[r²SCAN] WNiIr (space group Imm2): calculated band-gap energy (incl. SOC) = 0.00 eV
[r²SCAN] IrTiGe (space group P-6m2): calculated band-gap energy (incl. SOC) = 0.00 eV [measured: IrTiGe (Pnma): band gap 0 eV (a metal, no gap)]
[HSE] (SrxCa1−x)2SiO4 (x = 0.75) (space group P21/c), statistically disordered mixed crystal: calculated band-gap energy (incl. SOC) = 6.36 eV, calculated Eg^dir = 6.36 eV, calculated Eg bowing factor = 0.36 eV
[HSE] Tl4Tb3TmS8 (space group R-3m) (remark: 4f levels left out): calculated band-gap energy (incl. SOC) = 1.87 eV
[r²SCAN] BiAu5Ag4 (space group P4/mmm): calculated band-gap energy (incl. SOC) = 0.00 eV
[r²SCAN] Sn4CuIr3La2 (space group P-4m2): calculated band-gap energy (incl. SOC) = 0.00 eV
[HSE] La2Te4SeS (space group Amm2): calculated band-gap energy (incl. SOC) = 0.00 eV
[r²SCAN] Zr3HfSi2 (space group Fmm2): calculated band-gap energy (incl. SOC) = 0.00 eV
[r2SCAN+rVV10] La6GeP2Te3 (space group C2/m): calculated band-gap energy (incl. SOC) = 0.00 eV
[r²SCAN] Sn4AuRh3La2 (space group P-4m2): calculated band-gap energy (incl. SOC) = 0.00 eV
[r²SCAN] In2PdIr (space group P4/mmm): calculated band-gap energy (incl. SOC) = 0.00 eV
[r²SCAN] Pt2Y7S2 (space group Imm2): calculated band-gap energy (incl. SOC) = 0.00 eV
[r2SCAN+rVV10] Ta2MnSe6 (space group C2/m): calculated band-gap energy (incl. SOC) = 0.00 eV
[r²SCAN] PtRu2Y3 (space group P4/mmm): calculated band-gap energy (incl. SOC) = 0.00 eV
[r²SCAN] PtRhSc2 (space group P4/mmm): calculated band-gap energy (incl. SOC) = 0.00 eV
[r2SCAN+rVV10] Sb2Se (space group Cmm2): calculated band-gap energy (incl. SOC) = 0.00 eV